Within optB86b-vdW, BaIr₂P₂ in I4/mmm, no. 139 is found to have a density of 9.82 g/cm³, an energy above competing phases of 16 meV/atom and a states at Fermi level of 0.54 per eV per atom. Within r2SCAN, RbSnCl₃ in R3m, no. 160 is found to have a density of 2.92 g/cm³, an energy above competing phases of 58 meV/atom and a cohesive energy of 3.15 eV/atom. Within LDA, a two-dimensional crystal of BiSbSe₃ (bilayer, 180° twist, Se on top of Se) is found to have a calculated smallest direct gap of 0.597 eV. Within PBE, Y₂FeO₄ in I4/mmm, no. 139 (pressure: 4 GPa) is found to have a density of states within about 0.2 eV of the Fermi level of 0.330 states/eV per atom, a spin polarisation near the Fermi level of -70.38 % and a largest spin moment on one atom of 2.702 μB. Zr₂AsTe₂ in R-3m, no. 166 was studied in r2SCAN+rVV10, from the Fermi surface, where its mean plasma frequency equals 3.63 eV. BI₃ in P6₃/mmc, no. 194 was studied in r2SCAN+D4, where its volume equals 53.5 Å³/atom. When BI3 (P63/m) is measured, the volume is 38.96 Å³/atom (diffraction). Within LDA, Ta2TiC3 in Immm is found to have an energy of formation of -0.83 eV/atom. Within G0W0@r2SCAN, chalcopyrite MgGeP₂ (start: r²SCAN) is found to have a least direct gap by G0W0 from r2SCAN of 2.37 eV and an excess of the least direct gap over the band gap by G0W0 from r2SCAN of 0.00 eV. When MgGeP2 (sphalerite, F-43m) is measured, the band gap is 2.0 eV. BaCuSi2O6 in I4/mmm was studied in r2SCAN+rVV10, where its shear modulus equals 33 GPa and its Young's modulus equals 89 GPa. Within PET-OMAD-S (machine-learned potential), ordered Ba₀.₂₅Sr₀.₇₅ in Fm-3m, no. 225 is found to have a shear modulus (Hill average) of 6.31 GPa, a Young's modulus (Hill average) of 15.74 GPa, a highest zone-centre vibration of the computed cell of 98.17 cm⁻¹, an energy of mixing from Ba and Sr in the Im-3m structure of 0.795 meV/atom and a Poisson's ratio (Hill average) of 0.247. ZnCu₂Ge in Fm-3m, no. 225 was studied in PBEsol, where its energy of formation equals 0.07 eV/atom. Within r2SCAN+rVV10, ReTeS in F-43m, no. 216 is found to have a density of 8.98 g/cm³, an energy above competing phases of -30 meV/atom and a cohesive energy of 4.97 eV/atom. Within r2SCAN, Li2CoH7 in Fmm2 is found to have a net moment of 0.00 μB/atom. Within r2SCAN, Nb₉S in P4/mmm, no. 123 (without spin polarization) is found to have a density of 8.27 g/cm³, a cohesive energy of 6.20 eV/atom and a states at Fermi level of 1.061 per eV per atom. Within r2SCAN+rVV10, C₂ON₂ in Cm, no. 8 is found to have an energy of formation of 0.07 eV/atom. Within r2SCAN+rVV10, NaBO₂ in P2₁/c, no. 14 is found to have a bulk modulus of 68 GPa. Within PBE+D3(BJ), a two-dimensional crystal of MoSeTe in P2₁/m, no. 11 (1-layer slab) is found to have a cleavage energy of 0.53 J/m2. Within r2SCAN, Mn₃Fe₅As₄ in Pm, no. 6 is found to have a density of 7.07 g/cm³, an energy above competing phases of 89 meV/atom, a cohesive energy of 3.87 eV/atom and a states at Fermi level of 0.31 per eV per atom. Within PET-OMAD-S (machine-learned potential), In₃STe₂ in P-3m1, no. 164 (remark: without LO-TO splitting) is found to have a top optical phonon of 143 cm-1. rock-salt SiC in Fm-3m, no. 225 was studied in PBE, where its energy of formation equals 0.54 eV/atom. Measurements on SiC (cubic, beta, F-43m) find a formation enthalpy of -65.3 kJ/mol (298.15 K). Within r2SCAN, CsMnSb in P4/nmm, no. 129 is found to have an energy of formation of -0.53 eV/atom. A two-dimensional crystal of BiSbTe₃ (bilayer, 180° twist, Te on top of Sb) was studied in PET-OMAD-S+D3(BJ) (machine-learned potential), where its binding energy of the two layers equals 0.691 J/m². Within PBE, Ta₃ReRu₂ in P-3m1, no. 164 is found to have a calculated band gap of 0.00 eV. Within rev-vdW-DF2, PmHBr2 in P63/mmc (remark: 4f levels left out) is found to have a depth of a free layer's highest filled level below the vacuum's of 7.10 eV, a calculated excess of a free layer's least direct gap over its band gap of 0.08 eV, a calculated excess of a free layer's band gap over the crystal's of 0.39 eV and a step in the vacuum level across a free layer of 0.00 eV.